Simulation summary

[HSE06+D3] monoclinic CH₆N₄O₄ (P2₁/c), external pressure of 4 GPa: calculated smallest direct gap = 3.507 eV
[PBEsol] rhombohedral Ca₃La₄O₉ (R32): calculated smallest direct gap = 3.198 eV
[GW (G₀W₀@HSE06)] hexagonal BrCs (P6₃/mmc), initialized in the wurtzite phase: calculated smallest direct gap = 6.986 eV [experiment: BrCs (Pm-3m): band gap 7.3 eV]
[rVV10] triclinic C₆H₁₄N₄O₄S₂ (P1̄): calculated smallest direct gap = 2.252 eV
[PBEsol+D3] rock-salt OSr (Fm3̄m), +1.2% biaxial strain parallel to (110): calculated smallest direct gap = 3.228 eV [experiment: unstrained OSr (NaCl type, Fm-3m): smallest direct gap 5.79 eV (single crystal, 2 K, direct gap at X point)]
[revTPSS] SSb₄SeTe₄, freestanding sheet, uniaxial ε = +2% along the shortest lattice translation: calculated smallest direct gap = 0.852 eV
[r2SCANh] orthorhombic O₂PdRb₂ (Immm): calculated smallest direct gap = 2.692 eV
[r2SCAN+D3(BJ)-ATM] monoclinic F₂LuO₆ScSe₂ (Pm): calculated smallest direct gap = 4.301 eV
[mBEEF] orthorhombic Hg₂MgSSe₂ (Cmc2₁): calculated smallest direct gap = 0.877 eV
[PBEsol] SrInGeH (P3m1): calculated smallest direct gap = 0.712 eV
[DD-r2SCANH] rhombohedral Ag₃As₂Cs₃ (R3̄m): calculated smallest direct gap = 2.416 eV
[HISS] tetragonal AlInS₄Zn (I4̄): calculated smallest direct gap = 3.909 eV
[MS2] tetragonal Ga₂Te₅ (I4/m), +1.2% biaxial strain parallel to (001): calculated smallest direct gap = 1.332 eV [experiment: Ga2Te5 (I4/m): smallest direct gap 1.36 eV (film, optical absorption corrected for scattering)]
[HISS+SOC] monoclinic C₄H₄N₆O₅ (P2₁/c): calculated smallest direct gap = 3.030 eV
[HSE06] trigonal CaMg₂Sb₂ (P3̄m1), uniaxial strain ε = +0.5% along [112̄0]: calculated smallest direct gap = 2.014 eV
[HSE06] rhombohedral BaCl₆Ni (R3̄m): calculated smallest direct gap = 1.396 eV